crystal & symmetry & case & method & remark & result & experiment \\
\hline
monoclinic Rb3LiPtO4 & C2/c & - & r2SCAN meta-GGA & - & ΔE_hull 0.0 meV per atom; cohesion energy 3.68 eV per atom; D_calc 5.36 g/cm³; E_form (SOC) -1.375 eV per atom & - \\
tetragonal CoIr4Fe3 & I4/mmm & - & rev-vdW-DF2 & - & net magnetic moment μ 0.74 μB/atom & - \\
orthorhombic Y4CuSn8 & Pmm2 & Sc_Y (site 3 of 4), 1 in 8 & HSE06 hybrid DFT & - & average DOS within approximately ±0.4 eV of the Fermi level 0.297 states/eV per atom & - \\
monoclinic Ba2CuGa & P21/m & - & r2SCAN meta-GGA & - & EFG tensor eigenvalue V_zz for Cu -6.46 ×10²¹ V/m²; Cu quadrupolar asymmetry parameter η_Q 0.13; modulus of the copper nuclear quadrupole coupling e²Qq/h 34.4 MHz; frequency of the uppermost Cu NQR line 17.2 MHz; EFG tensor eigenvalue V_zz for Ga -5.33 ×10²¹ V/m²; Ga quadrupolar asymmetry parameter η_Q 0.41 & - \\
tetragonal AIS & - & Sn_In, in the growth that favours it most & r2SCAN with HSE06 band edges & further charges may be stable & formation energy ΔE_f with the Fermi level at the center of the bandgap 0.11 eV & - \\
orthorhombic Sc3RuGa2AlGe2 & Amm2 & - & r2SCAN meta-GGA & - & elastic modulus c11 207 GPa; elastic modulus c12 79.5 GPa; elastic modulus c13 76.2 GPa; elastic modulus c22 187 GPa; elastic modulus c23 51.8 GPa; elastic modulus c33 188 GPa & - \\
tetragonal Ga2AsP(100) [zincblende (110)] deposited on cubic K2Se(111), lattice match 3 & - & - & r2SCAN+rVV10 & - & ideal work of separation 0.207 J m-2; minimum distance across the interface d_min 3.16 angstrom; interface dipole barrier 0.947 eV & - \\
rhombohedral Sc6Mg3O & R-3m & (0001)-oriented surface, top layer O, then 3 Sc & r2SCAN meta-GGA & - & electron work function 3.74 eV & - \\
NdSF & P4/nmm & - & r2SCAN meta-GGA & - & strongest IR peak position 205 cm-1; band strength A of the most intense IR absorption 883 km/mol; total intensity of the IR-active modes 1334 km/mol; wavenumber of the highest-lying longitudinal polar phonon 409 cm-1 & - \\
huntite-type thulium aluminum borate & - & at 600 K & r2SCAN meta-GGA & - & wavenumber below which vibrational modes carry 50% of the heat current 125 cm-1; wavenumber below which vibrational modes carry 90% of the heat current 374 cm-1 & - \\
orthorhombic Sr2ScInS5 & Cmc21 & - & r2SCAN meta-GGA & - & bulk modulus divided by modulus of rigidity 1.68; longitudinal acoustic velocity 4.62 km s⁻¹; transverse sound velocity 2.66 km s⁻¹; Debye velocity 2.96 km s⁻¹; Debye temperature 306 K; lower limit of lattice thermal conductivity 0.67 W m-1 K-1 & - \\
RuRh2Pd & R-3m & (11-20) surface, 9.4 Å film & HSE06 hybrid DFT & - & average DOS within approximately ±0.2 eV of the Fermi level 0.871 states/eV per atom & - \\
orthorhombic Ta9W & Cmmm & - & phonons alone in PBEsol, at 300 K & - & electron MFP at 300 K 3.8 nm & - \\
monoclinic YSnF7 & P21 & - & DD-RSH-CAM with spin-orbit coupling & - & calculated E_g 12.14 eV & - \\
tetragonal HgBeS2 & I-42d & - & r2SCAN meta-GGA & - & valence-band separation E_v1 − E_v2 0.11 eV & - \\
orthorhombic TaCoNi2 & Cmcm & - & r2SCAN meta-GGA & - & shear modulus μ 106 GPa; E 274 GPa & - \\
NbSiSb & P4/nmm & (100) surface, 7.3 Å film & r2SCAN meta-GGA & - & electron work function 4.34 eV & - \\
tetragonal indium bismuthide (InBi) & P4/nmm & - & DFT (PBEsol) & - & average DOS within approximately ±0.4 eV of the Fermi level 0.355 states/eV per atom & - \\
tetragonal bismuth tetroxide (BiO2) & I41/amd & - & r2SCAN meta-GGA & - & reflectance at 450 nm 13 %; reflectance at 550 nm 9 %; reflectance at 633 nm 2 %; reflectance at 650 nm 1 % & - \\
Fm-3m Rh(100) on Pnma Ba3GeO(010) & - & - & r2SCAN+rVV10 & this method failed a lab check: work of separation & ideal work of separation 1.77 J m-2 & - \\
cubic CoNiBe2 & Fm-3m & reaction: uptake_O2 & the RPA on a reaction (on r2SCAN's orbitals) & - & RPA-calculated energy liberated on incorporation of O2 11.22 eV per molecule & - \\
interface of KTaO3 with LaGaO3, pseudomorphic on KTaO3(001) & - & - & a dielectric-dependent hybrid+SOC & - & VBO (first layer relative to the second layer) -0.059 eV; calculated band gap of the first layer 3.775 eV; calculated band gap of the second layer 5.462 eV & - \\
monoclinic iron(III) selenate (Fe2(SeO4)3) & P21/c & (010)-oriented surface, top layer O (out of Se2O3), then 2 O, O, a half layer of Se, O, Se2O2 (out of Se2O3), O, 2 O, 2 Fe, O, 2 O, O, 2 Fe, 2 O, O, Se2O3, O, 2 O, O and 2 Se, from the bulk band edges & HSE06 hybrid DFT & - & surface IP 11.05 eV & - \\
monoclinic Sr2PdInO6 & P21/c & - & r2SCAN meta-GGA & - & relative change in magnetic moment per unit volumetric strain, (dM/M)/(dV/V) 0.18; B 147 GPa & - \\
monoclinic AuSCl5 & P21/c & - & HSE06 hybrid DFT & - & calculated E_g 2.90 eV & - \\
monoclinic vanadium dioxyfluoride (VO2F) & Cc & - & a learned potential, harmonic, on a structure that the potential relaxed and DFT didn't & - & MLIP-predicted lowest ω_opt(Γ) (< 0 if imaginary) 74 cm-1; ω_max(Γ) (MLIP, no LO-TO splitting) 1027 cm-1; lowest vibrational wavenumber among modes that double the unit cell (machine-learned force field, negative when imaginary) 88 cm-1; largest imaginary phonon frequency from a machine-learning potential (given as negative, 0 if none) 0 cm-1; maximum phonon frequency (machine-learning potential) 1048 cm-1; mean phonon frequency ⟨ω⟩ (MLIP) 406 cm-1 & - \\
zinc-blende gallium(III) phosphide & - & - & r2SCAN meta-GGA & - & volume per atom 20.3 Å³/atom & volume 20.24 Å³/atom (diffraction) \\
tetragonal BeSiSb2 & I-42d & (114)-oriented surface & r2SCAN meta-GGA & - & surface formation energy 0.84 J m-2 & - \\
MoNi2 & - & (001) film, about 8 Å thick ({0001} on the underlying hexagonal axes) & GAM & - & electron work function 4.73 eV & - \\
monoclinic Mn2Fe(PO4)3 & C2/c & - & HSE06 hybrid DFT & - & calculated E_g 2.09 eV & - \\
YAg3P2S8 & C2/c & - & r2SCAN meta-GGA & - & bulk modulus divided by modulus of rigidity 3.31; longitudinal acoustic velocity 3.79 km s⁻¹; transverse sound velocity 1.76 km s⁻¹; Debye velocity 1.98 km s⁻¹; Debye temperature 210 K; lower limit of lattice thermal conductivity 0.51 W m-1 K-1 & - \\
SrIrPdGaSn & P4/nmm & - & r2SCAN meta-GGA & - & nearest-neighbour Ir–Ga distance 2.50 angstrom; nearest-neighbour Pd–Ga distance 2.59 angstrom; nearest-neighbour Pd–Sn distance 2.72 angstrom; nearest-neighbour Sr–Ir distance 3.27 angstrom & - \\